composition & method & volume of the conventional unit cell [Å³] \\
\hline
Cs3BiCl6 (C2/c, Z = 8, diffraction) & experiment & 2883 \\
C4H4ON3F (P21/c, Z = 4, 150 K, diffraction) & experiment & 492.1 \\